According to r²SCAN+rVV10, triclinic GaKGe2F8 (P-1) has an energy above the hull (EAH) of 78 meV per atom, a cohesive energy of 4.20 eV atom⁻¹ and a crystallographic density Dx of 3.79 g cm⁻³.
According to DFT-r2SCAN, La2CoPt (Amm2) has a C44 of 21.1 GPa, a C55 of 28.5 GPa and a C66 of 24.8 GPa.
According to DFT-HSE06, the tellurium 3d5/2 core state in orthorhombic Sc2TeSe2 (Immm) has an EB measured from E_VBM of 568.59 eV.
According to DFT-r2SCAN, tetragonal CoLaGe3 (I4mm) (remark: metallic, and in good metals electrons carry most of the heat) has an electronic heat conductivity λe at room temperature by the Wiedemann–Franz–Lorenz law of 28 W/m·K, a bulk/shear modulus ratio of 1.74, a vl of 4.95 km s⁻¹, a transverse acoustic velocity of 2.83 km s⁻¹, a mean sound velocity vm of 3.14 km s⁻¹, a θD of 353 K and a κph,min of 0.84 W/m·K.
According to DFT-r2SCAN, tetragonal In5Mg4Sc (P4/mmm) (remark: metallic, and in good metals electrons carry most of the heat) has a bulk/shear modulus ratio of 2.62, a vl of 3.85 km s⁻¹, a transverse acoustic velocity of 1.94 km s⁻¹, a mean sound velocity vm of 2.17 km s⁻¹, a θD of 229 K and a κph,min of 0.54 W/m·K.
At the r²SCAN+SOC level, ZrFeAs (I4/mmm) shows a magnetic polarization J (spin only) of 0.58 T.
According to DFT-r2SCAN, the (100) facet of cubic copper tantalum telluride (P-43m) has a surface formation energy of 0.40 J m⁻².
According to DFT-PBEsol, tetragonal Rh2BaSb2 (I4/mmm) (remark: without LO-TO splitting) has a highest phonon wavenumber at q = 0 (without LO–TO splitting) of 223 cm^-1.
At the PBEsol+SOC level, Ti3Cu4 (I4/mmm) shows a DOS within ~0.2 eV of EF of 0.518 states/eV per atom, a maximum site-projected spin moment of 0.300 μ_B and a largest single-atom μ_orb (magnitude) of 0.003 μ_B. As measured, it has an ordered moment of 0.17 μB (single crystal, for Ti, 5 K, single-crystal neutron diffraction).
According to DFT-r2SCAN, Ca2PtSi2 (C2/m) has an ωp of 3.44 eV, a vF,rms of 5.28 ×10⁵ m/s, a ρ0 × λ of 23.4 ×10⁻¹⁶ Ω m², a minimum plasma energy ħω_p of 2.08 eV, a max. plasma freq. of 4.49 eV and a resistivity–mean free path product along the best axis of 14.1 ×10⁻¹⁶ Ω m².
At the DFT-r2SCAN level, a neutral W-site vacancy (V_W) in tetragonal Fe5W2SiB2 (P4/mbm) (tungsten-rich environment) shows a formation energy before relaxation of 3.14 eV and a variation of the total magnetic moment of 0.0 μ_B.
At the r²SCAN on a learned potential's paths level, Si vacancy hopping in C40 niobium disilicide (P6222) (path: the easiest that leads in all three directions) shows an energy barrier for 3D migration of 0.88 eV.
At the derived from the RPA on the spins' coupling (on r²SCAN+U's orbitals) level, olivine lithium cobalt arsenate shows a RPA energy of the ferromagnetic state relative to the most stable antiparallel order of 10 meV per magnetic atom.
At the DFT-r2SCAN level, ZrTa5 (Cmmm) shows an average Zr Bader charge of 0.96 e and an average Ta Bader charge of -0.19 e.
According to HSE06+D3(BJ), trigonal Ta2Sn2SSe7 (P3m1) (remark: doubtful: it includes the strain energy of another functional's geometry) has an enthalpy of formation of -0.63 eV atom⁻¹.
At the DFT-r2SCAN level, tetragonal Ni2Fe3 (P4/mmm) shows an interband ε2 at 3 eV of 15 and an interband ε2 at 5 eV of 5.5.
At the DFT-PBEsol level, Cu substituting for Mn in TaMnB4 (P6/mmm) (1 in 8) shows a lattice parameter a of 3.047 angstrom, a c-axis lattice parameter of 6.143 angstrom, a mean dopant–neighbour distance over the 12 closest atoms of 2.284 angstrom and a per-atom volume change ΔV/V0 of 0.365 %.
At the DFT-r2SCAN level, trigonal Nb2RuBa2KO9 (P-3m1) shows an average volume per atom of 13.1 Å3/atom.
According to DFT-r2SCAN, amorphous Zn0.58Sn0.25In0.1Ge0.07O1.37 (remark: a learned potential made the glass) has a static dielectric constant of 14.541.
At the r²SCAN+U+rVV10 level, Rb3Ag2CrBr9 (P-3m1) shows a net magnetization of 0.10 T and a spin polarisation at the Fermi level of -64 %.
According to DFT-HSE06, a CdSnAs2(100)/GaSb(100) junction, lattice match 2 (remark: not checked against measurements) has a valence band discontinuity ΔEv (positive if higher in CdSnAs2) of -0.47 eV and a conduction band discontinuity ΔEc (positive if higher in CdSnAs2) of -0.93 eV.
According to r²SCAN+rVV10, defect chalcopyrite zinc indium telluride has an electron effective mass for density of states calculations of 0.15 m_e, an effective density of states for electrons at room temperature of 1.4e+18 cm⁻³, a CB1–CB2 separation of 0.30 eV, an effective mass of holes of 0.50 m_e, a hole DOS mass mdh of 1.3 m_e and a Nv at room temperature of 3.6e+19 cm⁻³.
At the DFT-r2SCAN level, monoclinic AuGeP (C2) (at a temperature of 600 K) shows a phonon frequency below which 50% of the heat is carried for a grain size of 100 nm of 60 cm^-1 and a phonon frequency below which 90% of the heat is carried for a grain size of 100 nm of 94 cm^-1.
According to DFT-PBEsol, monoclinic K2HOCl (P21/m) has an average high-frequency dielectric constant of 2.429 and a directionally averaged long-wavelength refractive index of 1.558.
At the DFT-r2SCAN level, orthorhombic AlRu2Y2 (Immm) shows an unscreened plasma energy of the conduction electrons of 3.52 eV, a minimum unscreened ħω_p over polarizations of 2.87 eV, a first (lowest) plasmon energy of 12.97 eV, a solar-weighted absorptance of an optically thick sample of 42 %, a light transmittance τv of a 10 nm layer of 26 % and a spectral width of the hyperbolic regime of 0.00 eV.
According to DFT-r2SCAN, Ag4GaSn (Imma) has an ωp of 5.38 eV, a vF,rms of 8.34 ×10⁵ m/s, a ρ0 × λ of 15.5 ×10⁻¹⁶ Ω m², a minimum plasma energy ħω_p of 4.46 eV, a max. plasma freq. of 6.62 eV and a resistivity–mean free path product along the best axis of 11.1 ×10⁻¹⁶ Ω m².
According to DFT-r2SCAN, tetragonal Sn3Ir4La2Ge (P-4m2) has a C11 of 190 GPa, a C12 of 110 GPa, a C13 of 116 GPa, a C33 of 208 GPa, a C44 of 39.3 GPa and a C66 of 34.2 GPa.
At the r²SCAN+rVV10 level, triclinic C7H7N5O3 (P-1) shows a hole eff. mass (9° from a) of 4.6 m_e, a mh* at 10° from [01−1] of 6.8 m_e and a mh* at 11° from [111] of 35 m_e.
At the DFT-PBEsol level, Sr2Ag (I4/mmm) (on the lattice of Ba2Ag) shows a mean carrier speed at the Fermi energy of 3.948 10⁵ m/s, a directionally averaged bare plasma frequency of 3.997 eV, an intraband plasma frequency ωp (E ∥ ab) of 3.881 eV, an intraband plasma frequency ωp (E ∥ c) of 4.221 eV, a ⟨ρλ⟩ (orientational average) of 16.60 10⁻¹⁶ Ω m² and a bulk resistivity × MFP, basal plane of 16.88 10⁻¹⁶ Ω m².
According to DFT-r2SCAN, trigonal W17NiZn18N36 (P3m1) has a largest atomic magnetic moment of 1.10 μ_B and a net magnetization of 0.00 T.
At the DFT-r2SCAN level, tetragonal NbK2O3F (I4mm) shows an electron effective mass m* of 0.47 m_e.
According to r²SCAN+rVV10, orthorhombic Bi2Zn2Ba (Pnma) has an electron occupation of the 5p subshell per barium atom of 6.0, a barium 5p band centre (filled states only, Fermi level at zero) of -14.39 eV, an electron occupation of the 3d subshell per zinc atom of 10, a zinc 3d band centre (filled states only, Fermi level at zero) of -7.78 eV, an electron occupation of the 6s subshell per bismuth atom of 1.9 and a bismuth 6s band centre (filled states only, Fermi level at zero) of -11.24 eV.